Simulation summary

When Li2PuAsN (I4/mcm) is calculated with DFT-r2SCAN, the Pu-projected spin moment magnitude from a calculation with spin-orbit coupling is 3.55 μ_B. We ran DFT-r2SCAN on RhCa3Ba (Imm2) and found that its unscreened Drude plasma frequency ħω_p is 1.91 eV, its minimum unscreened plasma energy over polarizations is 1.84 eV, its lowest-energy plasmon is 8.74 eV, its Q_LSP (−ε′/ε″) at 633 nm is 0.40, its solar absorptance αs (opaque) is 43 % and its luminous transmittance T_lum for a 10 nm thin film is 45 %. We ran DFT-HSE06 on In4Ca2As3P (P3m1) and found that its calculated smallest direct band-gap energy Eg,dir is 0.75 eV. When C8H7BrN2 (P21/c) is calculated with r2SCAN+rVV10, the electric field gradient Vzz at Br is 76.3 ×10²¹ V/m², the EFG asymmetry (Br) is 0.03, the absolute value of eQV_zz/h at the bromine nucleus is 570 MHz and the highest zero-field quadrupole resonance frequency of the Br nuclei is 285 MHz. When Pd3Zr (Pm-3m) is calculated with WC, the formation energy per atom is -0.84 eV/atom. As measured, Pd3Zr (P63/mmc) has a formation enthalpy of -337.6 kJ/mol (powder, direct synthesis calorimetry). We ran DFT-PBEsol on MoCrTa4Ti4 (P-1) and found that its lowest zone-center optical phonon frequency (negative if imaginary) is 91.44 cm-1. When MgW on amorphous Al2O3 is calculated with r2SCAN with HSE06 band edges (remark: a learned potential made the glass; doubtful), the Schottky barrier height for holes is 5.003 eV. When TaNbN2 (P-3m1) (+1.5% biaxial strain in the (11-20) plane, other dimensions held) is calculated with optB88-vdW, the calculated energy band gap is 0.00 eV.